First-principles data

1. Mn4PtPd2Ni3 (P4mm): BLYP electronic density of states near the Fermi level (within about 0.2 eV) 0.834 states/eV per atom, spin polarization ratio near the Fermi energy -15.43 %, largest single-site spin moment (m_max) 3.627 μ_B
2. Mo4PdSi5 (P4/mmm): r2SCAN meta-GGA electronic density of states near the Fermi level (within about 0.2 eV) 0.762 states/eV per atom
3. FeNi5Al2 (I4/mmm): r2SCAN meta-GGA electronic density of states near the Fermi level (within about 0.2 eV) 0.494 states/eV per atom, spin polarization ratio near the Fermi energy -51.96 %, largest single-site spin moment (m_max) 2.818 μ_B
4. MoN (molybdenum mononitride) (P6_3/mmc), -1.2% biaxial strain in the (10-10) plane: rMS-RPBEl electronic density of states near the Fermi level (within about 0.2 eV) 0.359 states/eV per atom, strain energy 7.443 meV atom⁻¹, ⟨σ_∥⟩ (tension positive) -9.509 GPa
5. Cr (Pm-3n), (001) surface, 8.4 Å film: DFT (PBEsol) electronic density of states near the Fermi level (within about 0.2 eV) 1.322 states/eV per atom
6. IrSn4 (P4/nbm): HSE06 hybrid DFT electronic density of states near the Fermi level (within about 0.2 eV) 0.269 states/eV per atom
7. Ca3Sn (Pm-3m): HISS electronic density of states near the Fermi level (within about 0.2 eV) 0.049 states/eV per atom
8. V2ZnN (P6_3/mmc), on the lattice of Ti2ZnN: AM05 electronic density of states near the Fermi level (within about 0.2 eV) 0.682 states/eV per atom
9. Ni3Fe (P4/nmm), (100) surface, 4.9 Å film: BLYP electronic density of states near the Fermi level (within about 0.2 eV) 1.717 states/eV per atom, spin polarization ratio near the Fermi energy -80.31 %, largest single-site spin moment (m_max) 2.889 μ_B
10. Ba2FeWO6 (Fm-3m): LAK electronic density of states near the Fermi level (within about 0.2 eV) 0.209 states/eV per atom, spin polarization ratio near the Fermi energy -100 %, largest single-site spin moment (m_max) 3.868 μ_B [observed: Ba2FeWO6 (I4/m): ordered moment = 3.49 μB (for Fe, 10 K, neutron powder diffraction)]
11. VFeCoIn (F-43m): DFT-LDA (remark: not the ground state) electronic density of states near the Fermi level (within about 0.2 eV) 1.005 states/eV per atom, average band velocity magnitude at E_F 1.332 10⁵ m/s, spin polarization ratio near the Fermi energy 60.11 %, largest single-site spin moment (m_max) 0.520 μ_B
12. Rh4Ni (I4/m), at 10 GPa: LDA (VWN) electronic density of states near the Fermi level (within about 0.2 eV) 1.436 states/eV per atom
13. Cu2SnP2 (P-3m1), (10-11) surface, 5.9 Å film: r²SCAN+D3(BJ) electronic density of states near the Fermi level (within about 0.2 eV) 0.509 states/eV per atom
14. ordered YFe2Si1.5Ge0.5 (Amm2), +2.4% biaxial strain in the (001) plane, other dimensions held: MS1 electronic density of states near the Fermi level (within about 0.2 eV) 0.707 states/eV per atom
15. WMoIrCo (Pmmm), +2.4% biaxial strain in the (001) plane, other dimensions held: DFT-LDA electronic density of states near the Fermi level (within about 0.2 eV) 0.593 states/eV per atom, average band velocity magnitude at E_F 5.476 10⁵ m/s
16. TiCd2 (P4/nmm): DFT (PBEsol) (remark: doubtful) electronic density of states near the Fermi level (within about 0.2 eV) 0.609 states/eV per atom
17. TiCoPtCu (Pmmm), at 6 GPa: DFT (PBEsol) electronic density of states near the Fermi level (within about 0.2 eV) 0.243 states/eV per atom, average band velocity magnitude at E_F 3.447 10⁵ m/s
18. Hf2Ge (I4/mcm), -0.8% biaxial strain in the (110) plane: HISS+SOC electronic density of states near the Fermi level (within about 0.2 eV) 0.325 states/eV per atom
19. Ni3Co4 (I4/mmm): r2SCAN meta-GGA electronic density of states near the Fermi level (within about 0.2 eV) 0.899 states/eV per atom, spin polarization ratio near the Fermi energy -71.38 %, largest single-site spin moment (m_max) 1.952 μ_B
20. CdPd5Zn2 (I4/mmm): r2SCAN meta-GGA (remark: doubtful) electronic density of states near the Fermi level (within about 0.2 eV) 0.310 states/eV per atom
21. Mo2P3 (P-6m2): HISS+SOC electronic density of states near the Fermi level (within about 0.2 eV) 0.143 states/eV per atom
22. Zr3HfCN3 (P4/mmm): DFT (PBEsol) electronic density of states near the Fermi level (within about 0.2 eV) 0.291 states/eV per atom
23. VAg2 (Immm): DFT-LDA (remark: not the ground state; doubtful) electronic density of states near the Fermi level (within about 0.2 eV) 1.153 states/eV per atom, average band velocity magnitude at E_F 1.976 10⁵ m/s
24. MgRh2Bi4 (R-3m): DFT (PBEsol) electronic density of states near the Fermi level (within about 0.2 eV) 0.484 states/eV per atom, arithmetic mean of the Voigt and Reuss shear moduli 22.97 GPa, Young's modulus (Voigt–Reuss–Hill average) 62.75 GPa, elastic modulus C11 107.9 GPa, elastic modulus C12 71.19 GPa, elastic modulus C13 63.57 GPa